Calculated properties

PbZr(PO4)2 (C2/m) was studied in r²SCAN, where its V_zz at the Pb nucleus equals -15.8 ×10²¹ V/m², its (V_xx − V_yy)/V_zz at the Pb site equals 0.67, its V_zz at the Zr nucleus equals -8.38 ×10²¹ V/m², its (V_xx − V_yy)/V_zz at the Zr site equals 0.26, its abs(C_Q) for Zr equals 35.7 MHz and its Zr NQR frequency ν_NQR (highest line) equals 10.6 MHz. Within r²SCAN+U, monoclinic V₁₆Ag₇O₄₀ (Cm) is found to have a d_NN(V–O) of 1.62 Å and a d_NN(Ag–O) of 2.25 Å. monoclinic AuMg₂Li₃O₆ (C2/m) was studied in r²SCAN, where its E_hull equals 0.0 meV atom⁻¹, its energy of cohesion equals 4.26 eV per atom, its density ρ equals 5.36 g/cm^3 and its formation energy E_f calculated with spin–orbit coupling (SOC) equals -1.889 eV per atom. Ba2SnSb2 (Cmc21) (at 300 K) was studied in r²SCAN+rVV10, where its median mean free path Λ of thermal energy carriers equals 19 nm, its v_median of heat-carrying phonons equals 1.5 km/s and its median τ of heat-carrying phonons equals 12 ps. Within r²SCAN+SOC, tetragonal ScSrSb(100) (P4/nmm) (6.8 Å slab) (remark: doubtful: it includes the strain energy of another functional's geometry) is found to have a surface energy σ of 0.81 J m⁻². orthorhombic VIn₂O₅ (Cmcm) was studied in SevenNet-0 (machine-learned potential), where its V/N equals 13.7 Å³ per atom. As measured, VIn2O5 (Pnma) has a volume of 11.62 Å³/atom (diffraction). Within r²SCAN, AgZn2 (Fd-3m) is found to have an Ag-4d N(E_F) per eV per Ag atom of 0.030 and a Zn-3d N(E_F) per eV per Zn atom of 0.004. Within r²SCAN, tetragonal PtRh₆Mo (P4/mmm) is found to have a wavelength of the dip in reflectivity of 410 nm and a dip reflectivity R_dip of 72 %. Within r²SCAN+rVV10, orthorhombic Ce₂LiCsS₄ (Cmcm) is found to have a maximum sphere-projected spin moment of 1.00 μB. Within HSE, trigonal NpMnRbO₆ (P312) is found to have a calculated energy gap of 2.89 eV. Within r²SCAN+U+rVV10, TlMnCrI6 (P312) is found to have an n-type DOS effective mass of 0.94 mₑ, an effective density of states in the conduction band at room temperature of 2.3e+19 per cm³, a splitting between the lowest CB and the next like-spin CB of 0.33 eV, an energy separation to the opposite-spin conduction band minimum of 1.93 eV, a m_h* of 0.95 mₑ and a valence-band density-of-states effective mass of 0.90 mₑ. Within HSE, Tl4VCl7 (C2/m) is found to have a calculated min. direct gap of 2.07 eV and a calculated band gap with SOC of 2.07 eV. Within HSE, N incorporated on the O sublattice (N_O) in alpha-lanthanum metaborate (8f site, fractional coordinates 0.11, 0.11, 0.72) is found to have an ε(0/-) − E_v of 2.57 eV and an E_c − ε(0/-) of 4.83 eV. The (100) surface of B2 FeCo (Pm-3m) was studied in r²SCAN, where its surface energy σ equals 2.97 J m⁻². Within HSE06+BSE, rhombohedral RbNCO (R3m) is found to have a binding energy of the lowest zero-momentum exciton of 2.312 eV, a spectral position of the lowest-energy bright exciton of 3.568 eV and a real part of the complex refractive index at 589 nm with excitonic effects of 1.550. Within r²SCAN, tetragonal Ga₂Nb₅Sb (I4/mcm) is found to have a Nb-4d N(E_F) per eV per Nb atom of 0.31, a Ga-4s N(E_F) per eV per Ga atom of 0.001, a Ga-4p N(E_F) per eV per Ga atom of 0.035, a Sb-5s N(E_F) per eV per Sb atom of 0.002 and a Sb-5p N(E_F) per eV per Sb atom of 0.022.